Simulation summary

HSE06@PBE predicts that rhombohedral BeZnSeTe (space group #160) (-1% biaxial strain in the (0001) plane) has a calculated band gap of 2.4 eV.

r²SCAN predicts that wurtzite InSb (space group #186) (remark: doubtful: so small a gap may close between the k-points) has a calculated band gap of 0.1 eV. In the lab, InSb (zincblende, F-43m) shows a band gap of 0.17 eV (300 K).

r²SCAN gives W2Os2Al11 (space group P-1) a calculated band gap of 0.0 eV.

r²SCANh predicts that tetragonal CuGaGe2N4 (space group #82) has a calculated band gap of 1.4 eV.

HSE06 gives cubic Sr2FeH6 (space group #225) a calculated band gap of 3.8 eV.

r²SCAN predicts that tetragonal Cu2ZnO2 (space group #139) has a calculated band gap of 1.2 eV.

GLLB-SC gives orthorhombic GeSc2Se2Te2 (space group #44) a calculated band gap of 1.0 eV.

HSE06 predicts that trigonal Mg2CdCl6 (space group #162) has a calculated band gap of 5.7 eV.

PBE gives cubic MgZn3O4 (space group #215) a calculated band gap of 1.3 eV. When Mg0.25Zn0.75O (alloy, wurtzite, P63mc) is measured, the band gap is 3.8 eV (film, 300 K, optical absorption).

r²SCAN gives tetragonal Ba2PbZrO6 (space group #125) a calculated band gap of 0.8 eV.

HSE06 predicts that Rb2Pt3S4 (space group Fmmm) has a calculated band gap of 2.4 eV.

r²SCAN+rVV10 gives rhombohedral KInSe2 (space group #166) a calculated band gap of 1.7 eV. When KInSe2 (C2/c) is measured, the band gap is 2.71 eV (film, UV/visible spectroscopy).

HSE06 predicts that rhombohedral ThNbN3 (space group #161) has a calculated band gap of 2.7 eV.

r²SCAN+rVV10 predicts that monoclinic BaSrS4 (space group #13) has a calculated band gap of 1.8 eV.

r²SCAN gives monoclinic Mg2Mn3Si5N10 (space group #8) a calculated band gap of 2.4 eV.

PBE gives tetragonal Ti2NbRu3 (space group #123) a calculated band gap of 0.0 eV.

HSE06 predicts that tetragonal NaMn2AuP2 (space group #107) has a calculated band gap of 1.2 eV.

RPBE predicts that KI (space group Fm-3m) (at 1 GPa) has a calculated band gap of 4.3 eV. In experiments on KI (Fm-3m) at ambient pressure, the optical gap is 5.8 eV (lowest absorption peak).

r²SCAN gives orthorhombic Fe7ZnAs8 (space group #55) a calculated band gap of 0.0 eV.

HSE06 gives rhombohedral NaBiGa2O6 (space group #146) a calculated band gap of 2.2 eV.

r²SCAN gives hexagonal ScNbAs2 (space group #194) (no spin) a calculated band gap of 0.0 eV.

PBEsol gives NiAs-type SnCu (space group #194) (+2.4% biaxial strain in the (0001) plane, other dimensions held) a calculated band gap of 0.0 eV.

HSE06 predicts that rhombohedral LiF (space group #160) has a calculated band gap of 10.1 eV. Measurements on LiF (Fm-3m) find a band gap of 13.7 eV (single crystal, optical absorption).

WC gives Al4PAs2Sb (space group Pm) (-0.75% biaxial strain in the (010) plane) a calculated band gap of 0.9 eV.